| Crystal | Space group | Case | Functional | Remark | Result | expt. |
|---|---|---|---|---|---|---|
| Cs2KBi | F-43m | - | r2SCAN meta-GGA | - | calculated electronic band gap 0.9 eV | - |
| LaOSe | I41/acd, no. 142 | - | r²SCAN+rVV10 | - | net magnetic moment μ 0.0 μB/atom | - |
| Rb2MgVF6 | Pmma | - | r2SCAN meta-GGA | - | calculated density 3.73 g/cm^3; formation energy with respect to competing phases 80 meV/atom; atomisation energy per atom 4.55 eV atom⁻¹ | - |
| WTaGe2Si2 | P4mm, no. 99 | - | DFT-LDA | - | density of states within about 0.2 eV of the Fermi energy 0.238 states/eV per atom | - |
| Sc2Hf2Ru7As6 | Fmmm | - | r2SCAN meta-GGA | - | bulk modulus B0 196 GPa | - |
| CsInF2 | C2/c, no. 15 | - | an independent-particle absorption spectrum (r²SCAN, shifted to HSE06's gap) | - | birefringence (λ = 589 nm) 0.230; refractive index n (λ = 589 nm) 1.95; calculated optical absorption edge minus bandgap 0.19 eV | - |
| Ca2Pb (dicalcium plumbide) | P63/mmc, no. 194 | - | r²SCAN+rVV10 | - | width of the energy window where the principal components of Re ε differ in sign 0.00 eV; CIELAB chroma C*ab 8; L* colour parameter 82; CIELAB red–green component -6; b* 5; smallest eigenvalue of the plasma frequency tensor 1.48 eV | - |
| Al5InGa2P6As2 | P1 | neutral As-on-P antisite (site 6 of 6), 32-atom cell, from the pure elements | PET-OMat-S (machine-learned potential) | - | energy of formation 0.2 eV | - |
| SrHf7 | Pmm2, no. 25 | +1.5% equibiaxial strain in (001) | DFT (PBE) | - | V/N 25 Å^3/atom | - |
| ordered Mg0.5Cd0.5Pt | P4/mmm, no. 123 | - | r2SCAN meta-GGA | - | calculated density 13.47 g/cm^3; formation energy with respect to competing phases 0 meV/atom; atomisation energy per atom 4.19 eV atom⁻¹; electronic density of states at the Fermi level N(EF) 0.24 per eV per atom | - |
| ordered Si0.5Sn0.5 | P-6m2, no. 187 | +0.75% equibiaxial strain in (0001) | r2SCAN meta-GGA | - | E_strain 1.469 meV/atom; avg. in-plane stress (+ = tension) 1.150 GPa | - |
| trirutile manganese antimonate | - | - | r²SCAN+U | - | formation energy per atom -1.8 eV atom⁻¹ | - |
| K3InBrCl3 | Pm-3m | - | HSE06 hybrid DFT | - | calculated Eg^dir 3.14 eV | - |
| ordered Hg0.25Zn0.75S | I-42m, no. 121 | - | r2SCAN meta-GGA | - | calculated density 5.19 g/cm^3; formation energy with respect to competing phases 17 meV/atom; atomisation energy per atom 2.87 eV atom⁻¹ | - |
| TiNbCP | P4/mmm, no. 123 | - | AM05 | - | density of states within about 0.2 eV of the Fermi energy 0.489 states/eV per atom; mean magnitude of the group velocity on the Fermi surface 6.010 10⁵ m/s | - |
| Hf2ZrTiN4Br4 | Fmm2 | sheet, 2 layers | PBE+D3(BJ) | - | calculated electronic band gap 1.1 eV | - |
| Sr2MnO4 | I4/mmm, no. 139 | - | r²SCAN+U | - | formation energy per atom -2.7 eV atom⁻¹ | - |
| Ti2AlB6 | P6/mmm, no. 191 | - | r2SCAN meta-GGA | - | V/N 9 Å^3/atom | - |
| YGeTe3 | R-3 | - | optB86b-vdW | - | net magnetic moment μ 0.0 μB/atom | - |
| Sr3BiI3 | R-3c, no. 167 | - | r2SCAN meta-GGA | - | calculated density 4.90 g/cm^3; formation energy with respect to competing phases 8 meV/atom; atomisation energy per atom 3.28 eV atom⁻¹ | - |
| AlSb (aluminum antimonide) | F-43m, no. 216 | strained +3.6% in shear between [001] and [110] | mBJ | - | hole effective mass (harmonic mean over directions) 0.239 m₀ | unstrained AlSb (zincblende, F-43m): hole mass = 0.4 m_e (300 K) |
| HfZrAs2Br2 | P2/m, no. 10 | 2D form, layer number N = 1 | PBE+D3(BJ) | - | density of states within about 0.2 eV of the Fermi energy 0.223 states/eV per atom | - |
| Fe3NiBeSi3 | R3, no. 146 | - | r2SCAN meta-GGA | - | calculated density 6.22 g/cm^3; formation energy with respect to competing phases 32 meV/atom; atomisation energy per atom 4.85 eV atom⁻¹; electronic density of states at the Fermi level N(EF) 0.34 per eV per atom | - |
| Cu2SiO3 | Cmc21, no. 36 | - | DFT (PBEsol) | without LO-TO splitting | highest-frequency Γ mode without LO–TO splitting 1020 1/cm | - |
| perovskite potassium magnesium trifluoride | Pm-3m, no. 221 | - | DFT (PBEsol) | - | V/N 13 Å^3/atom | volume = 12.67 Å³/atom (diffraction) |
| NaBiF6 | R-3 | - | DFT (PBEsol) | - | static dielectric constant 4 | - |
| NaV2HTe2 | P4/mmm, no. 123 | - | r²SCAN+rVV10 | - | net magnetic moment μ 0.0 μB/atom | - |
| SrPt2Ge2 | P4/nmm | - | r2SCAN meta-GGA | - | formation energy per atom -0.8 eV atom⁻¹ | - |
| SnS2 (tin(IV) sulfide) | - | 2D form, parallel bilayer, S-on-S stacking | SevenNet-0+D3(BJ) (machine-learned potential) | - | interlayer binding energy of the bilayer 0.156 J/m2 | - |
| BaCu2Se2 | I4/mmm, no. 139 | -1% equibiaxial strain in (001) | DFT (PBEsol) | - | min. optical phonon freq. at Γ (imag. as negative) 60.58 1/cm | - |
| Th4C3P | Pm-3m, no. 221 | - | PBEsol with the coupling to phonons | - | Sommerfeld constant γ 15.45 mJ/(mol K²) | - |
| Al2SeS | R3m | sheet, 2 layers | DFT-LDA | - | cleaving energy 0.2 J/m2 | - |